Simulation summary

Crystal & Space group & System & Method & Remark & Result & measured \\
\hline
Pb4Zr3TiO12 & P1 & - & r2SCAN & - & F_vib including zero-point energy at 50 K 52 meV per atom; F_vib including zero-point energy at 100 K 48 meV per atom; F_vib including zero-point energy at 200 K 33 meV per atom; F_vib including zero-point energy at 298 K 9 meV per atom; F_vib including zero-point energy at 600 K -102 meV per atom; F_vib including zero-point energy at 1000 K -307 meV per atom & - \\
cadmium(II) oxide & R3m, no. 160 & - & r2SCAN with spin–orbit coupling & The undoped crystal's own electrons and holes change the coefficient by 10 μV/K or more up to 10¹⁹ per cm³ at 300 K, up to 10²⁰ at 600 K and up to 10²⁰ at 900 K, and the second set's often at heavier doping and lower temperature too. Those values, of which some even have their sign reversed, hang on the gap, and on giving electrons and holes the same relaxation time. r2SCAN usually makes a gap too narrow. HSE06 gives these bands a gap of 1.05 eV & σ/τ (undoped, 600 K) 1.2 ×10¹⁸ per Ω m s; σ/τ (undoped, 900 K) 2.7 ×10¹⁸ per Ω m s & - \\
Al2 In2 N1 P3 & Amm2, no. 38 & -3% biaxial strain in the (001) plane & PBEsol & - & lowest optical phonon frequency at Γ (imaginary shown as negative) 42.18 cm^-1 & - \\
BaAl2Se4 & I4/m & - & r2SCAN+rVV10 & - & energy above the ground-state hull 61 meV per atom; cohesive energy of the solid 4.39 eV/atom; calculated density 4.33 g/cc & BaAl2Se4 (P4/nnc): density = 4.18 g/cm³ (directly measured density) \\
tritin tetroxide & P21/c, no. 14 & Ti-for-Sn substitution (Ti_Sn) (6-fold site), 1 in 12 & HSE06 & - & calculated widest gap in the density of states around EF 2.521 eV; calculated energy gap between occupied and unoccupied states 2.521 eV & Sn3O4 (P21/c): band gap = 2.61 eV (nanostructure, diffuse reflectance) \\
C2 Rh1 Y1 & Amm2, no. 38 & - & PBEsol & - & electrical resistivity at 300 K 39.9 micro-ohm cm & - \\
Te1 Zr7 & Fm-3m, no. 225 & - & r2SCAN+SOC & - & average DOS within approximately ±0.4 eV of the Fermi level 1.127 states/eV per atom & - \\
MgPd2Cd & Fm-3m & - & r2SCAN & - & average DOS within approximately ±0.2 eV of the Fermi level 0.392 states/eV per atom; average electron speed at the Fermi level 8.524 10⁵ m/s; direction-averaged ωp 7.432 eV; product of resistivity and electron mean free path, averaged over directions 8.767 10⁻¹⁶ Ω m² & - \\
Ga4 Sc3 Zn2 & C2/m, no. 12 & - & r2SCAN & - & ΔEf -0.60 eV/atom & - \\
Ir1 O4 Ta1 & I41md, no. 109 & - & r2SCAN & - & largest squared electromechanical coupling factor for thickness-shear vibration 2.8 %; maximum e31,f 0.97 C/m²; maximum energy harvesting figure of merit 4.6 GPa & - \\
Cu1 Ge1 Se7 Y3 & P63, no. 173 & - & r2SCAN & - & average phonon frequency of the Y atoms 125 cm^-1; average phonon frequency of the Cu atoms 137 cm^-1; average phonon frequency of the Ge atoms 207 cm^-1; average phonon frequency of the Se atoms 146 cm^-1 & - \\
As3 Cu1 Hf2 & P-4m2, no. 115 & - & PBEsol & - & average DOS within approximately ±0.2 eV of the Fermi level 0.385 states/eV per atom & - \\
In7 Te10 & R32, no. 155 & - & r2SCAN+rVV10 & - & minimum indium–tellurium bond distance d_min 2.74 Å; first-neighbor distance r(In–In) 2.78 Å & - \\
cubic strontium fluoride & - & - & LDA & doubtful: it includes the strain energy of another functional's geometry & ΔEf -4.22 eV/atom & formation enthalpy = -1213 kJ/mol \\
Ba1 F5 Pd1 & C2/c, no. 15 & - & r2SCAN & - & ΔEf -2.69 eV/atom & - \\
La8RuRh5 & I-4 & - & r2SCAN & - & shear modulus G 17.5 GPa; E-modulus 48.0 GPa; lateral contraction ratio ν 0.37; calculated density 7.93 g/cc; K 61.0 GPa; elastic anisotropy index Aᵁ 0.44 & - \\
Ba1 Bi1 Br1 I2 Sr2 & P4/mmm, no. 123 & (001)-oriented surface & r2SCAN & - & surface formation energy 0.22 J/m² & - \\
KBi2CuS4 & Cmc21 & - & r2SCAN & - & shear modulus G 20.2 GPa; E-modulus 49.4 GPa; lateral contraction ratio ν 0.23; calculated density 5.41 g/cc; K 27.8 GPa; elastic anisotropy index Aᵁ 0.73 & - \\
Hg1 Mg4 S5 & R3m, no. 160 & Li-for-Hg substitution (Li_Hg), in the growth that favours it most & r2SCAN with HSE06 band edges & - & energy of formation for net charge -1 with the electron chemical potential at the VBM 1.09 eV & - \\
HfO2 & Pca21 & La on Hf's site next to Si on Hf's site & r2SCAN & - & metastable charge-state transition level (-1/-2) referenced to the VBM 4.57 eV & - \\
Al2W3O12 & Pbcn & - & PBE & - & G (polycrystalline average) 39.9 GPa; E_iso 98.9 GPa; aggregate Poisson's ratio 0.240; elastic modulus C11 92.9 GPa; elastic modulus C12 26.1 GPa; elastic modulus C13 28.6 GPa & - \\
Au1 Ca3 Pd8 & R3m, no. 160 & - & r2SCAN & - & first-neighbor distance r(Pd–Pd) 2.67 Å; minimum calcium–palladium bond distance d_min 3.00 Å; minimum palladium–gold bond distance d_min 3.01 Å & - \\
Hg1 Mg3 Se3 Te1 & R3m, no. 160 & - & MS0 & doubtful & hole eff. mass (directional harmonic avg.) 0.379 m_0 & - \\
SrNpBr6 & R-3 & - & r2SCAN+rVV10 & - & saturation magnetic polarisation Js 0.13 T & - \\
full-Heusler Rh2NiSn & - & (110)-oriented surface, 4.3 Å film & HSE06 & - & net magnetic moment μ 0.55 Bohr magnetons per atom & - \\
La2YRh9 & R-3m & - & r2SCAN & - & g(EF) 0.99 per eV per atom & - \\
Ge2 N2 O1 & Cmc21, no. 36 & N monovacancy (V_N), in equilibrium with the phases into which the crystal would decompose & r2SCAN with HSE06 band edges & further charges may be stable & ΔHf (EF = E_VBM + Eg/2) 2.43 eV & - \\
ZrNCl/MoSi2N4 vdW heterojunction & - & - & HSE06 with r2SCAN's spin-orbit shift & - & calculated Eg(MoSi2N4) 2.396 eV; calculated Eg(ZrNCl) 2.881 eV & - \\
silicon & Ia-3, no. 206 & -1% biaxial strain in the (111) plane & GFN1-xTB (tight binding) & - & strain-induced change in total energy 1.707 meV per atom; avg. in-plane stress (+ = tension) -1.403 GPa & - \\
scandium tantalate & Pnc2, no. 30 & Ta self-interstitial (Ta_i) & DD-RSH-CAM & - & charge-state transition level (+5/+4) referenced to the VBM 4.06 eV; charge-state transition level (+5/+4) under the CBM 2.29 eV; charge-state transition level (+4/+3) referenced to the VBM 4.21 eV; charge-state transition level (+4/+3) under the CBM 2.15 eV; charge-state transition level (+3/+2) referenced to the VBM 4.70 eV; charge-state transition level (+3/+2) under the CBM 1.65 eV & - \\
Ag1 Ca1 S3 Sc1 & Cmcm, no. 63 & - & r2SCAN shifted to the HSE06 gap & - & calculated offset of the absorption onset above the band gap 0.23 eV; direct absorption edge (α = 10 μm⁻¹) 3.25 eV; α at 589 nm (direct transitions only) 0.00 per μm; ideal solar cell efficiency for a 0.5 μm thick absorber with direct absorption only 12.0 % & - \\
As3 Ge2 Mg2 P1 & C2, no. 5 & - & HSE06 with spin–orbit coupling & - & intrinsic Seebeck coefficient along the direction of highest electrical conductivity at 900 K -107 μV/K; zero-doping Seebeck coefficient at 900 K in the second most conductive principal direction -318 μV/K; S (undoped, third-best conducting axis, 900 K) -317 μV/K & - \\